DFT results

When x-Ca<sub>2</sub>SiO<sub>4</sub> is calculated with r2SCAN, the formation energy is -3.3 eV/atom. As measured, Ca2SiO4 (β (larnite), P21/c) has a formation enthalpy of -2255 kJ/mol, or -3.339 eV/atom (298.15 K).
We ran r2SCAN on Zn<sub>2</sub>La<sub>2</sub>N<sub>3</sub> (No. 12) and found that its elastic modulus c<sub>44</sub> is 74.8 GPa, its elastic modulus c<sub>55</sub> is 84.1 GPa, its elastic modulus c<sub>66</sub> is 82.3 GPa, its elastic modulus c<sub>15</sub> is 2.4 GPa, its elastic modulus c<sub>25</sub> is 1.2 GPa and its elastic modulus c<sub>35</sub> is 7.2 GPa.
When InKFr<sub>2</sub>F<sub>6</sub> (No. 225) is calculated with r2SCAN, the average partial charge on francium by Bader partitioning is 0.94 e, the average partial charge on potassium by Bader partitioning is 0.89 e, the average partial charge on indium by Bader partitioning is 2.16 e and the average partial charge on fluorine by Bader partitioning is -0.82 e.
When BiLi<sub>3</sub>Br<sub>6</sub> (No. 5) is calculated with r2SCAN, the net spin moment is 0.0 μB per atom.
We ran PBEsol on monoclinic Na2ScSbSe4 (P2/m) and found that its incompressibility is 42 GPa.
We ran PET-MAD-S 1.6 (machine-learned potential) on LaSrNS (No. 160) and found that its atomic volume is 22 Å3/atom.
When a-Ni<sub>51</sub>Ta<sub>49</sub> is calculated with r2SCAN (remark: a learned potential made the glass), the density is 13.788 g/cc, the mean coordination number is 12.353, the average distance between bonded atoms is 2.733 angstrom and the per-atom formation energy is -0.105 eV/atom.
We ran r2SCAN on RuBa<sub>2</sub>H<sub>6</sub> (No. 225) (remark: without LO-TO splitting) and found that its maximum zone-center phonon frequency (no LO-TO splitting) is 1723 cm⁻¹.
When Ni<sub>2</sub>Ti<sub>2</sub>GeSb (No. 122) is calculated with r2SCAN, the V<sub>zz</sub> at the Ti nucleus is 0.57 ×10²¹ V/m², the EFG asymmetry parameter η at the Ti site is 0.64, the unsigned quadrupole coupling constant (QCC) of Ti is 3.42 MHz, the highest nuclear quadrupole resonance frequency of titanium is 0.701 MHz, the V<sub>zz</sub> at the Ni nucleus is -2.06 ×10²¹ V/m² and the EFG asymmetry parameter η at the Ni site is 0.95.
When Ta<sub>4</sub>MnS<sub>8</sub> (10-10) (No. 194) (terminated by Ta over 2 S) is calculated with r2SCAN, the workfunction is 4.3 eV.
When holes in ordered InAs<sub>0.25</sub>P<sub>0.75</sub> (No. 38) is calculated with r2SCAN+SOC (remark: The undoped crystal's own electrons and holes change the coefficient by 10 μV/K or more up to 10¹⁸ per cm³ at 900 K, and the second set's often at heavier doping and lower temperature too. Those values hang on the gap, and on giving electrons and holes the same relaxation time. r2SCAN usually makes a gap too narrow. HSE06 gives these bands a gap of 1.06 eV), the (S²σ/τ)_max at T = 300 K subject to abs(S) ≥ 100 μV/K is 9.2 ×10¹⁰ W/(m K² s).
When InFe<sub>7</sub>N<sub>2</sub> (No. 123) is calculated with PBEsol, the spin polarisation near the Fermi level is -44.93 % and the largest local spin magnetic moment μ<sub>spin</sub> is 2.814 μ_B.
We ran r2SCAN+rVV10 on R-3m NiBr2(0001) on P63mc BeO(11-20) and found that its work of separation (WoS) is 0.287 J/m2, its minimum atom–atom distance between film and substrate is 3.17 angstrom and its interface dipole barrier is -0.157 eV.
When BiBa<sub>2</sub>KO<sub>5</sub> (No. 71) ((010) in-plane biaxial strain of -3%) is calculated with HSE06+BSE, the ground-state direct-exciton binding energy is 0.896 eV.
We ran r2SCAN on In<sub>3</sub>Mg<sub>2</sub>Sr<sub>2</sub> (No. 63) and found that its absorption cross section per unit volume of a small sphere in water from 400 to 700 nm is 18 μm²/μm³ and its absorption cross section per unit volume of a small sphere in water from 700 to 1350 nm is 7.1 μm²/μm³.
When Pt<sub>9</sub>ZrSb<sub>2</sub> (No. 123) is calculated with r2SCAN, the N(E<sub>F</sub>) is 0.57 per eV per atom.
We ran r2SCAN on In<sub>2</sub>YCa (No. 123) and found that its N(E<sub>F</sub>) is 0.47 per eV per atom.
When a neutral Zn vacancy (V<sub>Zn</sub>) (site 2 of 2) in ordered Hg<sub>0.6</sub>Zn<sub>0.4</sub>Se (No. 8) (30-atom supercell, referenced to the pure elements) is calculated with r2SCAN (remark: doubtful), the defect formation energy is 3.1 eV.
We ran PBEsol on Pt<sub>3</sub>Co (No. 12) (magnetic ordering: 120° spiral) and found that its net spin moment is 0.0 μB per atom. In experiments on Co0.25Pt0.75 (Pm-3m), the saturation moment per atom is 0.61 μB.
When NbZrCN (No. 51) ((001) in-plane biaxial strain of +0.5%) is calculated with PBEsol, the atomic volume is 11 Å3/atom.
We ran BEEF-vdW on ordered In<sub>0.6</sub>Ga<sub>0.4</sub>As<sub>0.2</sub>Sb<sub>0.8</sub> (100) (No. 44) (6.7 Å thick layer) and found that its CBM depth below vacuum is 4.6 eV.
When IrLi<sub>4</sub>O<sub>5</sub> (No. 87) is calculated with r2SCAN, the electron effective mass in the ab plane is 16 m₀ and the effective mass of electrons along the crystallographic c axis is 1.4 m₀.
When Zn<sub>3</sub>CuMg<sub>2</sub> (No. 194) is calculated with r2SCAN, the Cu 3d orbital occupancy per atom is 9.8, the Cu 3d-band center vs. E<sub>F</sub> (occupied states) is -3.44 eV, the Zn 3d orbital occupancy per atom is 10 and the Zn 3d-band center vs. E<sub>F</sub> (occupied states) is -7.88 eV.
When MnCrVSe4 (Cm) is calculated with r2SCAN, the average partial charge on manganese by Bader partitioning is 1.18 e, the average partial charge on chromium by Bader partitioning is 1.22 e, the average partial charge on vanadium by Bader partitioning is 1.34 e and the average partial charge on selenium by Bader partitioning is -0.94 e.